Calculated properties

As measured, SrCuSb (P63/mmc) has a Debye temperature of 279 K (polycrystal, from elastic constants, from room-temperature ultrasonic sound velocities). Within r2SCAN+rVV10, SrCuSb in P63/mmc is found to have a mean phonon frequency of 118 cm-1, a Debye temperature of the mean phonon frequency of 227 K, a widest phonon gap of 0 cm-1, a zero point energy of 22.0 meV/atom and an isochoric specific heat at 298 K of 0.266 J/(g K).

Within r2SCAN shifted to the HSE06 gap, MoBeN$_{2}$ in P6$_{3}$mc is found to have a refractive index at 589 nm (across c) of 3.78 and a refractive index at 589 nm (along c) of 2.98.

Within LDA, PdPtFe$_{2}$ in Pmmm (remark: doubtful) is found to have a magnetocrystalline anisotropy (positive for an easy axis) of -0.024 meV/atom and a magnetocrystalline anisotropy per volume (positive for an easy axis) of -0.284 MJ/m³.

As measured, Ga2O3 (β, C2/m) at ambient pressure has a smallest direct gap of 4.9 eV (ARPES). Ga$_{2}$O$_{3}$ in Ia$\bar{3}$ (at 6 GPa) was studied in M08-HX, where its computed smallest direct gap equals 8.313 eV.